Simulation summary

r²SCAN run on Ga2Rh4ScY in P4/mmm finished: interband ε2 (0.5 eV) = 57, interband ε2 (0.75 eV) = 50, interband ε2 (1 eV) = 40, interband ε2 (1.25 eV) = 34, interband ε2 (1.5 eV) = 28, interband ε2 (2 eV) = 15
r²SCAN run on RuW3V4 in Pmmm finished: resistivity times mean free path along worst axis = 11.9 ×10⁻¹⁶ Ω m²
r²SCAN run on In2Pt2Sr in I4/mmm finished: resistivity times mean free path along worst axis = 15.2 ×10⁻¹⁶ Ω m²
r2SCAN+U run on CoZn2F6 in C2/c finished: Neel temperature = 3.9 K, mean field temperature = 6.2 K, Curie Weiss temperature = 2.6 K, magnon bandwidth = 1.7 meV, fastest magnon speed = 0.28 km/s, slowest magnon speed = 0.17 km/s
r2SCAN+rVV10 run on SnBeAg2S4 in I-42m finished: shear modulus = 21 GPa, Young's modulus = 57 GPa
r²SCAN run on Zn2MoO7Te in P21 (remark: signs depend on the cell's orientation) finished: electrons' part of the Pockels coefficient (r32) = 0.12 pm/V, electrons' part of the Pockels coefficient (r43) = 0.12 pm/V, electrons' part of the Pockels coefficient (r52) = -0.17 pm/V, electrons' part of the Pockels coefficient (r41) = -0.17 pm/V, electrons' part of the Pockels coefficient (r12) = 0.27 pm/V, electrons' part of the Pockels coefficient (r63) = -0.17 pm/V
r2SCAN+U run on Co3O5F in Pmn21 finished: magnetisation = 0.30 T, spin polarisation at Fermi level = -100 %
r2SCAN+U run on TaCrCa2O6 in C2/m finished: sizes of spin moments (with spin-orbit coupling, Cr) = 2.39 μB
r2SCAN+SOC run on Al2Cu3Y in P6/mmm, neutral Vac_Cu defect, 36-atom cell, from the pure elements (remark: doubtful: it includes the strain energy of another functional's geometry) finished: formation energy = 1.58 eV
r²SCAN run on Hf2Zr3Rh in Cmmm finished: bulk modulus = 111 GPa
DD-RSH-CAM run on SrTiSiO5 in C2/c, Nb on Ti's site (remark: further charges may be stable) finished: transition level above valence band (+1/0) = 4.43 eV, transition level below conduction band (+1/0) = 1.72 eV
r²SCAN run on β-Cu2V2O7 in C2/c finished: bulk modulus = 80 GPa [lab value: bulk modulus 53.9 GPa (single crystal, single-crystal X-ray diffraction in helium)]
r²SCAN run on Li4Si2H(0 2 1) surface in Cmmm, a half layer of Li termination above Li and Si finished: outer atoms move out from slab middle (Li) = -0.19 Å
QSGW run on TaRhSn in F-43m finished: computed band gap = 1.59 eV
r²SCAN run on PdPt14Sb in Cmmm finished: formation energy = -0.06 eV per atom
r2SCAN+rVV10 with HSE06 band edges run on F-43m ZnS(110) on R-3m Sb2Te2Se(0001) finished: valence offset (film less substrate) = -1.81 eV, conduction offset (film less substrate) = 1.39 eV
r2SCAN+rVV10 run on I41/amd Mo2N(001) on F-43m NbFeSb(100) finished: shortest distance across = 2.59 Å, interface dipole = -0.0387 eV
r2SCAN+rVV10 run on BiBa6P2Br3 in C2/m finished: formation energy = -1.79 eV per atom
r2SCAN+rVV10 run on C12H16F6N2O4V2 in P-1 finished: formation energy = -0.91 eV per atom
r²SCAN run on AuV3N in Pm-3m finished: states at Fermi level with spin-orbit coupling = 0.72 per eV per atom
r²SCAN run on Co2Ni in Immm finished: interband ε2 (0.5 eV) = 65, interband ε2 (0.75 eV) = 46, interband ε2 (1 eV) = 38, interband ε2 (1.25 eV) = 30, interband ε2 (1.5 eV) = 25, interband ε2 (2 eV) = 18
r²SCAN run on Mn5SeTe4 in I-4m2, spins alternating (110) planes finished: volume = 30.0 Å³ per atom
r²SCAN run on Tl2LiAsF6 in Fm-3m finished: electron density of states mass = 4.7 m_e, effective density of conduction states at 300 K = 2.6e+20 per cm³, distance to the next conduction band = 0.31 eV, hole mass = 3.9 m_e, hole density of states mass = 12 m_e, effective density of valence states at 300 K = 1e+21 per cm³
r2SCAN+rVV10 run on CsSH in I4/m finished: bulk over shear modulus = 1.57, longitudinal sound speed = 3.05 km/s, transverse sound speed = 1.79 km/s, mean sound speed = 1.99 km/s, Debye temperature = 202 K, minimum lattice thermal conductivity = 0.43 W/(m K)
r²SCAN run on AlZn4Mg in Immm finished: states at the Fermi level = 0.28 per eV per atom
r²SCAN run on B5N2P2As in R3m (remark: without LO-TO splitting) finished: highest zone-center phonon frequency = 1111 cm⁻¹
r²SCAN run on Cu6La2Ba in P6/mmm finished: nearest neighbours (Cu–Cu) = 2.42 Å, nearest neighbours (La–Cu) = 3.19 Å, nearest neighbours (Ba–Cu) = 3.24 Å
r2SCAN+rVV10 run on TaMnTe4 in P2/m finished: formation energy = -0.38 eV per atom
r²SCAN run on Ga3PdBa in I4mm finished: plasma frequency = 5.26 eV, rms Fermi velocity = 7.39 ×10⁵ m/s, resistivity times mean free path = 13.5 ×10⁻¹⁶ Ω m², lowest plasma frequency = 4.30 eV, highest plasma frequency = 5.67 eV, resistivity times mean free path along best axis = 11.4 ×10⁻¹⁶ Ω m²
r²SCAN run on Al6ScY5 in Immm finished: elastic constant (C11) = 142 GPa, elastic constant (C12) = 58.8 GPa, elastic constant (C13) = 1.4 GPa, elastic constant (C22) = 91.3 GPa, elastic constant (C23) = 56.2 GPa, elastic constant (C33) = 146 GPa
r²SCAN run on ZnPrSbO in P4/nmm finished: electron mass (in the ab plane) = 0.13 m_e, electron mass (along c) = 2.1 m_e
HSE run on beta′-As2Te3 finished: undoped Seebeck coefficient (best conducting, 300 K) = -409 μV/K, undoped Seebeck coefficient (best conducting, 600 K) = -176 μV/K, undoped Seebeck coefficient (best conducting, 900 K) = -78 μV/K, undoped Seebeck coefficient (second, 300 K) = -775 μV/K, undoped Seebeck coefficient (second, 600 K) = -394 μV/K, undoped Seebeck coefficient (second, 900 K) = -226 μV/K